First-principles data

[r2SCAN] SrZnO2 in Pnma: band gap's slope at 300 K (by thermal expansion) = -0.20 meV/K, band gap's zero point shift (by thermal expansion) = -39 meV, band gap's shift at 300 K (by thermal expansion) = -76 meV
[r2SCAN] AgCuCdSiSe4 in I-4: band gap's slope at 300 K (by vibrations at a fixed lattice) = -0.06 meV/K, band gap's zero point shift (by vibrations at a fixed lattice) = -39 meV, band gap's shift at 300 K (by vibrations at a fixed lattice) = -43 meV
[r2SCAN] CaGeO3 wollastonite: band gap's slope at 300 K (by vibrations at a fixed lattice) = -1.14 meV/K, band gap's zero point shift (by vibrations at a fixed lattice) = -640 meV, band gap's shift at 300 K (by vibrations at a fixed lattice) = -839 meV
[r2SCAN] beta-Si3N4: band gap's slope at 300 K = -0.31 meV/K, band gap's zero point shift = -431 meV, band gap's shift at 300 K = -471 meV, band gap's change from 0 to 300 K = -40 meV, mean electronic permittivity = 4.00; vs expt.: electronic permittivity 4
[r2SCAN] CuPt-ordered GaAlAs2: band gap's slope at 300 K (by thermal expansion) = -0.09 meV/K, band gap's zero point shift (by thermal expansion) = -27 meV, band gap's shift at 300 K (by thermal expansion) = -40 meV
[r2SCAN] orthorhombic RuTe2: band gap's slope at 300 K (by vibrations at a fixed lattice) = -0.23 meV/K, band gap's zero point shift (by vibrations at a fixed lattice) = -41 meV, band gap's shift at 300 K (by vibrations at a fixed lattice) = -88 meV
[r2SCAN] Cd3ZnS4 in P-43m: band gap's slope at 300 K (by vibrations at a fixed lattice) = -0.36 meV/K, band gap's zero point shift (by vibrations at a fixed lattice) = -91 meV, band gap's shift at 300 K (by vibrations at a fixed lattice) = -165 meV
[r2SCAN] Ba2(BO3)I in P-3m1: band gap's slope at 300 K (by thermal expansion) = -0.05 meV/K, band gap's zero point shift (by thermal expansion) = -6 meV, band gap's shift at 300 K (by thermal expansion) = -18 meV
[r2SCAN] CuMg2GaSe4 in I-42m: band gap's slope at 300 K (by vibrations at a fixed lattice) = -0.41 meV/K, band gap's zero point shift (by vibrations at a fixed lattice) = -77 meV, band gap's shift at 300 K (by vibrations at a fixed lattice) = -161 meV
[r2SCAN] SrGa2Se4 in Cccm: band gap's slope at 300 K = -0.46 meV/K, band gap's zero point shift = -93 meV, band gap's shift at 300 K = -190 meV, band gap's change from 0 to 300 K = -97 meV, mean electronic permittivity = 5.80
[r2SCAN] wurtzite-kesterite Ag2ZnSiS4: band gap's slope at 300 K = -0.42 meV/K, band gap's zero point shift = -122 meV, band gap's shift at 300 K = -198 meV, band gap's change from 0 to 300 K = -76 meV, mean electronic permittivity = 5.80